Calculated properties

* potassium sodium neptunium oxide (KNa2NpO5) [Immm]: r2SCAN shifted to the HSE06 gap static index of refraction (electronic only) 1.86, electronic contribution to the dielectric constant 3.46, refractive index at 589 nm 1.92, optical anisotropy Δn in the long-wavelength limit 0.054, Δn at 589 nm 0.041, constringence 20
* nickel titanium oxide [P1]: r2SCAN+U shifted to the HSE06 gap static index of refraction (electronic only) 2.26, electronic contribution to the dielectric constant 5.13, refractive index at 589 nm 2.35, optical anisotropy Δn in the long-wavelength limit 0.087, Δn at 589 nm 0.095, constringence 20
* potassium gadolinium zinc telluride (KGdZnTe3) [Cmcm]: r2SCAN+rVV10 shifted to the HSE06 gap static index of refraction (electronic only) 2.60, electronic contribution to the dielectric constant 6.79, refractive index at 589 nm 2.94, optical anisotropy Δn in the long-wavelength limit 0.151, Δn at 589 nm 0.316, direct absorption edge (α = 1 μm⁻¹) 2.30 eV
* anti-litharge cuprous iodide: r2SCAN+rVV10 shifted to the HSE06 gap static index of refraction (electronic only) 2.32, electronic contribution to the dielectric constant 5.40, refractive index at 589 nm 2.43, optical anisotropy Δn in the long-wavelength limit 0.028, Δn at 589 nm 0.031, constringence 16 [experimental value: CuI (F-43m): refractive index = 2.346 (at 589.3 nm), electronic permittivity = 5.5 (optical dielectric constant)]
* ZrVBr6 [P-31m]: r2SCAN+U+rVV10 shifted to the HSE06 gap static index of refraction (electronic only) 2.09, electronic contribution to the dielectric constant 4.36, refractive index at 589 nm 2.26, optical anisotropy Δn in the long-wavelength limit 0.263, Δn at 589 nm 0.506, direct absorption edge (α = 1 μm⁻¹) 2.50 eV
* C6H10O3 [P32]: r2SCAN+rVV10 shifted to the HSE06 gap static index of refraction (electronic only) 1.57, electronic contribution to the dielectric constant 2.45, refractive index at 589 nm 1.58, optical anisotropy Δn in the long-wavelength limit 0.049, Δn at 589 nm 0.052, constringence 67
* CdAg2GeTe3Se [Cm]: r2SCAN+rVV10 shifted to the HSE06 gap static index of refraction (electronic only) 3.24, electronic contribution to the dielectric constant 10.5, refractive index at 589 nm 2.94, optical anisotropy Δn in the long-wavelength limit 0.182, Δn at 589 nm 0.261, direct absorption edge (α = 1 μm⁻¹) 0.66 eV
* gadolinium hafnium oxide (Gd4Hf3O12) [P-1]: r2SCAN shifted to the HSE06 gap static index of refraction (electronic only) 2.00, electronic contribution to the dielectric constant 3.99, refractive index at 589 nm 2.03, optical anisotropy Δn in the long-wavelength limit 0.034, Δn at 589 nm 0.037, constringence 47
* rhenium tetraphosphide [Pbca]: r2SCAN shifted to the HSE06 gap static index of refraction (electronic only) 3.83, electronic contribution to the dielectric constant 14.7, refractive index at 589 nm 4.60, optical anisotropy Δn in the long-wavelength limit 0.170, Δn at 589 nm 0.536, direct absorption edge (α = 1 μm⁻¹) 1.78 eV
* Ag2GeO2F2 [C2/m]: r2SCAN shifted to the HSE06 gap static index of refraction (electronic only) 1.97, electronic contribution to the dielectric constant 3.87, refractive index at 589 nm 2.03, optical anisotropy Δn in the long-wavelength limit 0.045, Δn at 589 nm 0.052, direct absorption edge (α = 1 μm⁻¹) 2.78 eV
* Bi2TeS2 [R-3m]: r2SCAN shifted to the HSE06 gap+SOC static index of refraction (electronic only) 4.55, electronic contribution to the dielectric constant 20.7, refractive index at 589 nm 5.20, optical anisotropy Δn in the long-wavelength limit 0.555, Δn at 589 nm 0.188, direct absorption edge (α = 1 μm⁻¹) 0.74 eV
* manganese aluminum telluride (MnAl2Te4) [I-4]: r2SCAN+rVV10 shifted to the HSE06 gap static index of refraction (electronic only) 2.61, electronic contribution to the dielectric constant 6.81, refractive index at 589 nm 2.83, optical anisotropy Δn in the long-wavelength limit 0.007, Δn at 589 nm 0.008, direct absorption edge (α = 1 μm⁻¹) 2.74 eV
* InHgTeI [P3m1]: r2SCAN+rVV10 shifted to the HSE06 gap static index of refraction (electronic only) 2.78, electronic contribution to the dielectric constant 7.72, refractive index at 589 nm 3.24, optical anisotropy Δn in the long-wavelength limit 0.245, Δn at 589 nm 0.444, direct absorption edge (α = 1 μm⁻¹) 1.59 eV
* C16H14N2NiO5 [P-1]: r2SCAN+rVV10 shifted to the HSE06 gap static index of refraction (electronic only) 1.79, electronic contribution to the dielectric constant 3.21, refractive index at 589 nm 1.84, optical anisotropy Δn in the long-wavelength limit 0.377, Δn at 589 nm 0.435, constringence 21
* rubidium cobalt palladium bromide (RbCo2PdBr8) [P-1]: r2SCAN+U+rVV10 shifted to the HSE06 gap static index of refraction (electronic only) 2.37, electronic contribution to the dielectric constant 5.63, refractive index at 589 nm 2.43, optical anisotropy Δn in the long-wavelength limit 0.159, Δn at 589 nm 0.452, direct absorption edge (α = 1 μm⁻¹) 1.16 eV
* AgVS2O8 [R-3]: r2SCAN+U shifted to the HSE06 gap static index of refraction (electronic only) 1.78, electronic contribution to the dielectric constant 3.18, refractive index at 589 nm 1.81, optical anisotropy Δn in the long-wavelength limit 0.004, Δn at 589 nm 0.003, constringence 38
* nickel iron gallium oxide (NiFeGaO4) [Imma]: r2SCAN+U shifted to the HSE06 gap static index of refraction (electronic only) 2.10, electronic contribution to the dielectric constant 4.40, refractive index at 589 nm 2.18, optical anisotropy Δn in the long-wavelength limit 0.098, Δn at 589 nm 0.131, constringence 16
* thallium neptunium tantalum oxide (TlNpTaO6) [Imma]: r2SCAN shifted to the HSE06 gap static index of refraction (electronic only) 2.13, electronic contribution to the dielectric constant 4.53, refractive index at 589 nm 2.20, optical anisotropy Δn in the long-wavelength limit 0.013, Δn at 589 nm 0.021, constringence 20
* calcium zinc oxide (Ca3ZnO4) [Cmmm]: r2SCAN shifted to the HSE06 gap static index of refraction (electronic only) 1.90, electronic contribution to the dielectric constant 3.61, refractive index at 589 nm 1.94, optical anisotropy Δn in the long-wavelength limit 0.015, Δn at 589 nm 0.016, constringence 37
* LiBiI4 [P2/m]: r2SCAN shifted to the HSE06 gap+SOC static index of refraction (electronic only) 2.59, electronic contribution to the dielectric constant 6.71, refractive index at 589 nm 3.24, optical anisotropy Δn in the long-wavelength limit 0.145, Δn at 589 nm 0.362, direct absorption edge (α = 1 μm⁻¹) 1.84 eV
* PaLiCSe [R-3m]: r2SCAN shifted to the HSE06 gap static index of refraction (electronic only) 3.16, electronic contribution to the dielectric constant 9.96, refractive index at 589 nm 3.62, optical anisotropy Δn in the long-wavelength limit 0.128, Δn at 589 nm 0.423, direct absorption edge (α = 1 μm⁻¹) 1.74 eV
* C9H7FO4 [P-1]: r2SCAN+rVV10 shifted to the HSE06 gap static index of refraction (electronic only) 1.74, electronic contribution to the dielectric constant 3.02, refractive index at 589 nm 1.79, optical anisotropy Δn in the long-wavelength limit 0.446, Δn at 589 nm 0.513, constringence 19
* protactinium plutonium oxide (PaPuO6) [I4/m]: r2SCAN shifted to the HSE06 gap static index of refraction (electronic only) 2.17, electronic contribution to the dielectric constant 4.72, refractive index at 589 nm 2.31, optical anisotropy Δn in the long-wavelength limit 0.043, Δn at 589 nm 0.035, direct absorption edge (α = 1 μm⁻¹) 3.16 eV
* Ta2Se9 [C2/c]: r2SCAN+rVV10 shifted to the HSE06 gap static index of refraction (electronic only) 3.09, electronic contribution to the dielectric constant 9.52, refractive index at 589 nm 3.69, optical anisotropy Δn in the long-wavelength limit 0.572, Δn at 589 nm 1.769, direct absorption edge (α = 1 μm⁻¹) 1.18 eV
* KBiTe2 [R-3m]: r2SCAN+rVV10 shifted to the HSE06 gap static index of refraction (electronic only) 3.33, electronic contribution to the dielectric constant 11.1, refractive index at 589 nm 4.74, optical anisotropy Δn in the long-wavelength limit 0.428, Δn at 589 nm 1.377, direct absorption edge (α = 1 μm⁻¹) 1.90 eV
* Cd(O2)Cl2 [C2/m]: r2SCAN+rVV10 shifted to the HSE06 gap static index of refraction (electronic only) 1.67, electronic contribution to the dielectric constant 2.79, refractive index at 589 nm 1.69, optical anisotropy Δn in the long-wavelength limit 0.128, Δn at 589 nm 0.136, constringence 47
* CuNBr [P21/c]: r2SCAN+rVV10 shifted to the HSE06 gap static index of refraction (electronic only) 1.91, electronic contribution to the dielectric constant 3.66, refractive index at 589 nm 1.97, optical anisotropy Δn in the long-wavelength limit 0.032, Δn at 589 nm 0.037, constringence 22
* CdCl2 [R-3m]: r2SCAN+rVV10 shifted to the HSE06 gap static index of refraction (electronic only) 1.85, electronic contribution to the dielectric constant 3.41, refractive index at 589 nm 1.88, optical anisotropy Δn in the long-wavelength limit 0.040, Δn at 589 nm 0.043, constringence 38 [experimental value: refractive index = 1.85 (at 589 nm, middle principal value)]
* Bi3AsS6 [Cmc21]: r2SCAN+rVV10 shifted to the HSE06 gap static index of refraction (electronic only) 3.35, electronic contribution to the dielectric constant 11.2, refractive index at 589 nm 4.46, optical anisotropy Δn in the long-wavelength limit 0.185, Δn at 589 nm 0.759, direct absorption edge (α = 1 μm⁻¹) 2.08 eV
* PbTl2I2Cl2 [I4/mmm]: r2SCAN+rVV10 shifted to the HSE06 gap static index of refraction (electronic only) 2.26, electronic contribution to the dielectric constant 5.09, refractive index at 589 nm 2.42, optical anisotropy Δn in the long-wavelength limit 0.257, Δn at 589 nm 0.339, constringence 9.2
* BaZrAs2O8 [P-3]: r2SCAN shifted to the HSE06 gap static index of refraction (electronic only) 1.75, electronic contribution to the dielectric constant 3.07, refractive index at 589 nm 1.78, optical anisotropy Δn in the long-wavelength limit 0.033, Δn at 589 nm 0.034, constringence 47
* ZnCaOSe [Pnma]: r2SCAN shifted to the HSE06 gap static index of refraction (electronic only) 2.15, electronic contribution to the dielectric constant 4.64, refractive index at 589 nm 2.24, optical anisotropy Δn in the long-wavelength limit 0.119, Δn at 589 nm 0.145, constringence 18